formula, symmetry, case, method, mean atomic volume [Å³ per atom], measured
HfZrSn2S8, C2/m, -2.4% biaxial strain in the (001) plane, SevenNet-l3i5 (machine-learned potential), 23, -
cubic LiGdNiGe, "F-43m, #216", -, r²SCAN, 16, -
C2H8MgN2O4S2, P21/c, at 8 GPa, HSE06+D3, 9, C2H8MgN2O4S2 (P21/c) at ambient pressure: volume 12.83 Å³/atom (diffraction)
trigonal LaGa2P3, "P3m1, #156", no spin, r2SCAN+rVV10, 23, -
orthorhombic Y2RhSi, "Amm2, #38", -, vdW-DF3-opt2, 21, -
tetragonal Ca2Ni4ZnAs3, "P-4m2, #115", -, r²SCAN, 16, -
tetragonal Pu5Ru3, "I4/mcm, #140", -, r²SCAN, 22, volume 20.63 Å³/atom (diffraction)
SrZn3, Pmmn, -, r²SCAN, 22, -
hexagonal Ba2CoNiSb2, "P-6m2, #187", -, PBEsol, 27, -
orthorhombic LiAlTiO4, "Imma, #74", -, r²SCAN, 10, -
tetragonal HfPt8, "I4/mmm, #139", -, r²SCAN, 16, -
triclinic K2AgNp2Se6, "P-1, #2", -, r2SCAN+rVV10, 31, -
hexagonal LaZnGa, "P63/mmc, #194", -, r²SCAN, 23, -
orthorhombic Ti6Pd5Sb, "Cmmm, #65", -, r²SCAN, 16, -
trigonal MgZn3Se3Te, "P3m1, #156", -, HSE06, 25, -
trigonal In2AlP2As, "P3m1, #156", -, r²SCAN, 25, -